First-principles data

## gunningite (ZnSO4·H2O)
the RPA on the volume (on r2SCAN's orbitals) results
volume by the RPA: 9.84 Å³ per atom
experimental value: volume 9.83 Å³/atom (diffraction)